Simulation summary

## A15 niobium-tin, (001) biaxial strain, ε = +1%
r2SCAN meta-GGA results
DOS within ~0.2 eV of EF: 1.212 states/eV per atom
mean in-plane stress σ∥ (positive = tensile): 1.632 GPa

## W3Mo intermetallic in P42/mmc
GGA-PBE results
DOS within ~0.2 eV of EF: 0.416 states/eV per atom

## alpha-tin in Fd-3m, -0.8% axial strain in the [110] direction
AM05 results
DOS within ~0.2 eV of EF: 0.065 states/eV per atom
E_strain: 0.375 meV per atom
axial stress under uniaxial loading (tensile positive): -0.420 GPa

## PtCoO2 in R-3m
GGA-PBEsol results
remark: doubtful
DOS within ~0.2 eV of EF: 0.150 states/eV per atom
Fermi velocity averaged over the Fermi surface: 6.780 10⁵ m/s

## hafnium titanium nitride (HfTi2N3) in P-3m1, (10-10) surface, thickness t = 5.3 Å
GGA-PBEsol results
DOS within ~0.2 eV of EF: 0.534 states/eV per atom

## calcium palladium silicide (CaPd2Si2) in I4/mmm
DFT-LDA results
DOS within ~0.2 eV of EF: 0.517 states/eV per atom

## NiAs-type SnCu, -2% axial strain in the [0001] direction
GGA-PBEsol results
DOS within ~0.2 eV of EF: 0.322 states/eV per atom
Fermi velocity averaged over the Fermi surface: 11.76 10⁵ m/s
isotropically averaged Drude plasma energy: 8.319 eV
ab-plane unscreened plasma frequency: 8.618 eV
ωp ∥ c: 7.685 eV
mean ρ0 × λ over crystal directions: 8.836 10⁻¹⁶ Ω m²

## fcc calcium in Fm-3m, (111) biaxial strain, ε = +1%
GGA-PBEsol results
DOS within ~0.2 eV of EF: 1.300 states/eV per atom
Fermi velocity averaged over the Fermi surface: 3.713 10⁵ m/s
ωp ∥ c: 4.019 eV
mean ρ0 × λ over crystal directions: 12.61 10⁻¹⁶ Ω m²
in-plane ρλ product: 12.95 10⁻¹⁶ Ω m²
ρ0λ along c: 11.97 10⁻¹⁶ Ω m²

## CsCl-type cobalt aluminide, -2% axial strain in the [001] direction
optB86b-vdW results
DOS within ~0.2 eV of EF: 0.429 states/eV per atom
isotropically averaged Drude plasma energy: 4.072 eV
ab-plane unscreened plasma frequency: 4.126 eV
ωp ∥ c: 3.962 eV
mean ρ0 × λ over crystal directions: 16.38 10⁻¹⁶ Ω m²
in-plane ρλ product: 15.39 10⁻¹⁶ Ω m²

## Mo2AsP in P-6m2
DFT-LDA results
DOS within ~0.2 eV of EF: 0.417 states/eV per atom
Fermi velocity averaged over the Fermi surface: 5.882 10⁵ m/s

## L11 PtCu in R-3m, at 15 GPa
GGA-PBEsol results
remark: doubtful
DOS within ~0.2 eV of EF: 0.397 states/eV per atom

## LiGa2 intermetallic in Fm-3m
PW91 results
DOS within ~0.2 eV of EF: 0.399 states/eV per atom
Fermi velocity averaged over the Fermi surface: 11.56 10⁵ m/s

## lithium cadmium phosphide (LiCd2P2) in I4/mmm, lattice parameters set to LiCu2P2 values
rev-vdW-DF2 results
DOS within ~0.2 eV of EF: 0.369 states/eV per atom

## gold indium oxide (AuInO2) in P63/mmc
DFT-LDA results
remark: doubtful
DOS within ~0.2 eV of EF: 0.044 states/eV per atom

## L10 PtZn in P4/mmm
GGA-PBE results
DOS within ~0.2 eV of EF: 0.228 states/eV per atom
Fermi velocity averaged over the Fermi surface: 11.00 10⁵ m/s

## InAlNSb in P3m1
r2SCAN meta-GGA results
remark: doubtful
DOS within ~0.2 eV of EF: 0.158 states/eV per atom
Fermi velocity averaged over the Fermi surface: 5.800 10⁵ m/s

## ε-zirconium dihydride in I4/mmm, pressure: 4 GPa
r2SCAN meta-GGA results
DOS within ~0.2 eV of EF: 0.183 states/eV per atom
Fermi velocity averaged over the Fermi surface: 4.783 10⁵ m/s
isotropically averaged Drude plasma energy: 3.854 eV
ab-plane unscreened plasma frequency: 3.813 eV
ωp ∥ c: 3.936 eV
mean ρ0 × λ over crystal directions: 19.23 10⁻¹⁶ Ω m²

## Heusler TaRu2Ga in Fm-3m
DFT-LDA results
DOS within ~0.2 eV of EF: 0.058 states/eV per atom

## rock salt tantalum carbide, +3.6% [001] uniaxial strain, lateral dimensions fixed
GGA-PBE results
DOS within ~0.2 eV of EF: 0.332 states/eV per atom
Fermi velocity averaged over the Fermi surface: 9.150 10⁵ m/s
isotropically averaged Drude plasma energy: 7.941 eV
ab-plane unscreened plasma frequency: 8.017 eV
ωp ∥ c: 7.785 eV
mean ρ0 × λ over crystal directions: 7.262 10⁻¹⁶ Ω m²
experiment: unstrained TaC (Fm-3m): plasma energy = 7.9 eV (fit to optical phase data)

## rock salt lanthanum monosulfide, pressure: 0.5 GPa
PBE+D3 results
DOS within ~0.2 eV of EF: 0.554 states/eV per atom
Fermi velocity averaged over the Fermi surface: 7.141 10⁵ m/s
isotropically averaged Drude plasma energy: 5.840 eV
mean ρ0 × λ over crystal directions: 11.01 10⁻¹⁶ Ω m²

## cubic Laves phase LuAl2, (001) biaxial strain, ε = -0.75%
PW91 results
DOS within ~0.2 eV of EF: 0.586 states/eV per atom

## Fe2PtCo intermetallic in Pmmm
GGA-PBE results
DOS within ~0.2 eV of EF: 1.049 states/eV per atom
Fermi velocity averaged over the Fermi surface: 2.998 10⁵ m/s
spin polarization near the Fermi level: -55.15 %
maximum atom-resolved spin moment: 2.699 μ_B

## B2 IrAl in Pm-3m
MS2 results
remark: doubtful
DOS within ~0.2 eV of EF: 0.246 states/eV per atom

## hafnium titanium carbide (HfTi2C3) in P-3m1
WC results
DOS within ~0.2 eV of EF: 0.149 states/eV per atom

## Pt2Al3 in P-3m1, +1.5% biaxial strain in the (0001) plane
GGA-PBEsol results
DOS within ~0.2 eV of EF: 0.180 states/eV per atom
isotropically averaged Drude plasma energy: 5.458 eV
ab-plane unscreened plasma frequency: 5.934 eV
mean ρ0 × λ over crystal directions: 16.68 10⁻¹⁶ Ω m²
in-plane ρλ product: 14.10 10⁻¹⁶ Ω m²
ρ0λ along c: 26.32 10⁻¹⁶ Ω m²

## strontium vanadium oxide (Sr2VO4), thin (001)-oriented layer, approximately 13 Å thick
r2SCAN meta-GGA results
DOS within ~0.2 eV of EF: 0.328 states/eV per atom
spin polarization near the Fermi level: 94.19 %
maximum atom-resolved spin moment: 0.769 μ_B

## D022 vanadium trialuminide in I4/mmm
PW91 results
remark: doubtful
DOS within ~0.2 eV of EF: 0.196 states/eV per atom

## Li3Cd in Fm-3m
PW91 results
DOS within ~0.2 eV of EF: 0.466 states/eV per atom
Fermi velocity averaged over the Fermi surface: 7.625 10⁵ m/s
isotropic shear modulus μ (Hill approximation): 8.64 GPa
Hill-averaged Young's modulus: 23.06 GPa
elastic stiffness coefficient c11: 25.98 GPa
elastic stiffness coefficient c12: 21.89 GPa

## titanium aluminum nitride (Ti2AlN) in P63/mmc
revPBE results
DOS within ~0.2 eV of EF: 0.465 states/eV per atom

## zirconium carbide in Fm-3m, lattice parameters set to TaC values
GGA-PBEsol results
DOS within ~0.2 eV of EF: 0.136 states/eV per atom
isotropically averaged Drude plasma energy: 3.604 eV
mean ρ0 × λ over crystal directions: 25.68 10⁻¹⁶ Ω m²

## ZrGeSb in P4/nmm
GGA-PBEsol results
DOS within ~0.2 eV of EF: 0.327 states/eV per atom
isotropically averaged Drude plasma energy: 4.377 eV
ab-plane unscreened plasma frequency: 5.105 eV
ωp ∥ c: 2.313 eV
mean ρ0 × λ over crystal directions: 18.35 10⁻¹⁶ Ω m²
in-plane ρλ product: 13.55 10⁻¹⁶ Ω m²

## body-centered cubic lithium
optB88-vdW results
DOS within ~0.2 eV of EF: 0.474 states/eV per atom
Fermi velocity averaged over the Fermi surface: 8.421 10⁵ m/s